DFT results

Ca2Co2SiN [Immm], -0.5% biaxial strain in the (010) plane by PBEsol → average DOS within approximately ±0.2 eV of the Fermi level 0.520 states/eV per atom, E(ε) − E(0) 0.482 meV/atom, mean in-plane stress σ∥ (positive = tensile) -0.923 GPa
Cu2AuZn [P4/mmm] by r2SCAN → B0 149 GPa
Ti6VAl5 [P2/m] by r2SCAN → formation energy per atom -0.38 eV/atom
ordered In0.125Ga0.875Te0.375Se0.625 [P3m1], +3% biaxial strain in the (0001) plane by GW (G0W0 from r2SCAN) → calculated bandgap energy 0.78 eV
CsK2PdO2 [Pnnm] by r2SCAN+rVV10 → shortest Pd–O distance 1.94 Å, shortest K–O distance 2.56 Å, shortest Cs–O distance 3.15 Å
Sr2IrZn7 [P-4m2], neutral strontium vacancy (VSr), 30-atom cell by r2SCAN → average displacement of first-nearest-neighbor atoms away from the defect site -0.028 Å, largest displacement magnitude among host-lattice atoms 0.197 Å
Zr3Pd2Ga4 [C2/m] by r2SCAN → (ρλ)_max (worst transport axis) 30.9 ×10⁻¹⁶ Ω m²
double perovskite LiBa2OsO6(100) surface, outermost layer half a plane of Ba, subsurface O by r2SCAN → Δz of surface Ba (positive away from the slab center) -0.33 Å
CdBeZn2S4 [P3m1] by LC-ωPBE → lowest optical phonon frequency at Γ (imaginary shown as negative) 47.25 1/cm
Ba2PdAu3Sn4 [P-4m2] by r2SCAN → calculated SOC-corrected band gap 0.00 eV
NaTiNbSe4 [Cm] by r2SCAN → g(EF) 0.24 per eV per atom
In2GaAlN4 [P3m1] by PET-OMAD-S (machine-learned potential) → lowest optical phonon frequency at Γ (imaginary shown as negative) 65.66 1/cm
RbRe3Cl10 [C2/m] by r2SCAN+rVV10 → average atomic basin volume of rubidium from Bader analysis 26.8 Å^3, average atomic basin volume of rhenium from Bader analysis 13.3 Å^3, average atomic basin volume of chlorine from Bader analysis 28.1 Å^3
Fr2TlAlH6 [Fm-3m] by r2SCAN + SOC → magnitude of the valence-band spin splitting 0.00 meV, linear spin-splitting coefficient for holes 0.00 eV Å, energy separation of the spin-split conduction bands 0.00 meV, conduction-band spin-splitting coefficient α 0.00 eV Å
ScCu2Co [P4/mmm], on the lattice of ScIr2Co by HSE06 → average DOS within approximately ±0.2 eV of the Fermi level 0.490 states/eV per atom, spin polarization P close to the Fermi level -13.00 %, largest atomic spin magnetic moment 2.027 μ_B
VCr2C [Cmcm] by r2SCAN (remark: metallic, and in good metals electrons carry most of the heat) → ratio of bulk to shear moduli (K/G) 1.91, longitudinal wave speed cL 8.53 km s⁻¹, shear-wave speed cs 4.74 km s⁻¹, average acoustic velocity 5.27 km s⁻¹, θD 732 K, minimum lattice thermal conductivity κ_min 2.2 W m⁻¹ K⁻¹
Mg7In2Ga2 [C2/m] by r2SCAN → imaginary part of the interband dielectric function at 0.5 eV 154, imaginary part of the interband dielectric function at 0.75 eV 112, imaginary part of the interband dielectric function at 1 eV 90, imaginary part of the interband dielectric function at 1.25 eV 62, imaginary part of the interband dielectric function at 1.5 eV 41, imaginary part of the interband dielectric function at 2 eV 22
C14 TaCo2 [P63/mmc], +0.5% biaxial strain in the (0001) plane by PBEsol → mean atomic volume 12.3 Å³/atom [measured: unstrained TaCo2 (Fd-3m): volume = 12.59 Å³/atom (diffraction)]
LiYTe2 [P4/mmm] by PET-OMat-S (machine-learned potential) → lowest optical phonon frequency at Γ (imaginary shown as negative) 43.19 1/cm
ZnMnO3 [Pnma] by r2SCAN+U → antiferromagnetic-to-paramagnetic transition temperature 68 K, magnetic transition temperature from mean-field theory (MFT) 88 K, paramagnetic Curie–Weiss temperature 36 K, bandwidth of the spin-wave dispersion 24 meV, maximum spin wave speed c_max 4.5 km s⁻¹, slowest magnon speed 2.6 km s⁻¹ [measured: ZnMnO3 (high-pressure phase): Curie-Weiss temperature = 6 K; ZnMnO3 (ilmenite, R-3): Néel temperature = 18 K]
Zr2Cu2Si3 [Cmcm] by r2SCAN → calculated bandgap energy 0.00 eV
CsAgCdTe2 [I-4m2] by SevenNet-0 (machine-learned potential) → mean atomic volume 35.9 Å³/atom
Zr2S3 [C2/m] by r2SCAN → mean atomic volume 20.5 Å³/atom
ordered ZnSe0.25S0.75 [R3m], sulfur on the selenium site (SSe), in the growth that favours it most by r2SCAN with HSE06 band edges → formation energy in the +1 charge state with the Fermi level at the valence band maximum 0.40 eV, formation energy in the 0 charge state with the Fermi level at the valence band maximum -0.09 eV
Rb3(B12H12)Br [R-3m] by r2SCAN → ratio of bulk to shear moduli (K/G) 1.54, longitudinal wave speed cL 3.67 km s⁻¹, shear-wave speed cs 2.16 km s⁻¹, average acoustic velocity 2.40 km s⁻¹, θD 310 K, minimum lattice thermal conductivity κ_min 0.84 W m⁻¹ K⁻¹
ordered WSe0.5S1.5 [Pm], valence-band holes by r2SCAN + SOC (remark: The undoped crystal's own electrons and holes change the coefficient by 10 μV/K or more up to 10¹⁸ per cm³ at 900 K, and the second set's often at heavier doping and lower temperature too. Those values hang on the gap, and on giving electrons and holes the same relaxation time. r2SCAN usually makes a gap too narrow. HSE06 gives these bands a gap of 1.39 eV) → S (600 K, doping 1e+18 cm⁻³) 540 μV/K, S (600 K, doping 1e+19 cm⁻³) 343 μV/K, S (600 K, doping 1e+20 cm⁻³) 161 μV/K, S (600 K, doping 1e+21 cm⁻³) 67 μV/K
AuGe2Te2 [C2/c] by r2SCAN+rVV10 → imaginary part of the interband dielectric function at 0.5 eV 36, imaginary part of the interband dielectric function at 0.75 eV 28, imaginary part of the interband dielectric function at 1 eV 22, imaginary part of the interband dielectric function at 1.25 eV 20, imaginary part of the interband dielectric function at 1.5 eV 19, imaginary part of the interband dielectric function at 2 eV 21
CaFeAsO5 [P-1] by r2SCAN+U → calculated density 4.57 g/cm³
La4SnSb2Te [I-4m2] by r2SCAN+rVV10 → Te 5s electron count per atom (filled states) 1.6, centre of gravity of the occupied Te 5s states with respect to the Fermi energy -11.61 eV, Te 5p electron count per atom (filled states) 4.4, centre of gravity of the occupied Te 5p states with respect to the Fermi energy -3.36 eV
Ba4Mg3H14 [P-62m] by HSE06 → calculated minimum direct energy gap 4.15 eV, calculated SOC-corrected band gap 3.63 eV
P63/mmc BN(0001) on F-43m DyNiSb(110) by r2SCAN+rVV10 → work of separation 0.406 J m-2, closest atomic contact across the interface 3.08 Å, interfacial dipole energy -0.804 eV
CoNi3GeSi3 [R3], +1.5% biaxial strain in the (0001) plane by PBEsol → mean atomic volume 11.5 Å³/atom